DFT results

r²SCAN run on Ru₄Co₃KO₁₂ (space group P1̄) finished: V/N = 12.4 Å3/atom
r²SCAN run on CaSrF₄ (space group P4/nmm), (4,4) superlattice finished: V/N = 14.8 Å3/atom
r²SCAN run on AuPd₃Ca₂ (space group R3̄m) finished: V/N = 19.4 Å3/atom
r2SCAN+rVV10 run on SnGeTe2 (space group R3m) finished: V/N = 29.5 Å3/atom
r2SCANh run on Ca4SnAs4 (space group P-421c) finished: V/N = 27.9 Å3/atom
r²SCAN run on NaY7Si8 (space group Pmmn) finished: V/N = 21.9 Å3/atom
LDA run on CdZnS2 (space group P3m1), +2% biaxial strain in the (0001) plane finished: V/N = 21.9 Å3/atom
r2SCAN+U run on Np₃NiK₂O₁₂ (space group P1̄) finished: V/N = 17.4 Å3/atom
r²SCAN run on KTaO3 (space group Pm-3m) finished: V/N = 12.7 Å3/atom; vs expt.: volume 12.69 Å³/atom (298 K, diffraction)
r²SCAN run on Rh₂Ba₆Se (space group Pnnm) finished: V/N = 43.9 Å3/atom
r²SCAN run on AuMg₃Ba (space group P2₁/m) finished: V/N = 27.2 Å3/atom
r²SCAN run on Nb2Co (space group I4/mcm) finished: V/N = 15.4 Å3/atom
PET-OMAD-S (machine-learned potential) run on Ta3NbC4 (space group Pm-3m) finished: V/N = 11.0 Å3/atom
SevenNet-0 (machine-learned potential) run on GaAlCuTe₄ (space group P222) finished: V/N = 30.4 Å3/atom
HSE06 run on Ag₂CaGe₂ (space group I4/mmm) finished: V/N = 20.6 Å3/atom; vs expt.: volume 20.49 Å³/atom (diffraction)
PBEsol run on V₂GeSi₃ (space group Amm2) finished: V/N = 12.9 Å3/atom
r²SCAN run on Al₃In₄P₄As₃ (space group R3m) finished: V/N = 24.5 Å3/atom
r²SCAN run on copper(I) tetracyanoborate (CuBC₄N₄) (space group P4̄3m) finished: V/N = 15.6 Å3/atom
r²SCAN run on In₅Mn₂Nb₄ (space group P2/m) finished: V/N = 18.9 Å3/atom
PBEsol run on Fe₆BGe₂ (space group P6̄2m) finished: V/N = 11.0 Å3/atom
PBEsol run on Al₂Zn₃MgBa₄ (space group Cm) finished: V/N = 29.7 Å3/atom
revTPSS run on tungsten digermanide (WGe₂) (space group Pnma) finished: V/N = 15.5 Å3/atom
LDA run on Sn₂As₂Te₅ (space group P3̄m1), under biaxial strain of +1% in the (0001) plane finished: V/N = 28.8 Å3/atom
r²SCAN run on Mg₆Ni₃RhCo₂ (space group Immm) finished: V/N = 13.7 Å3/atom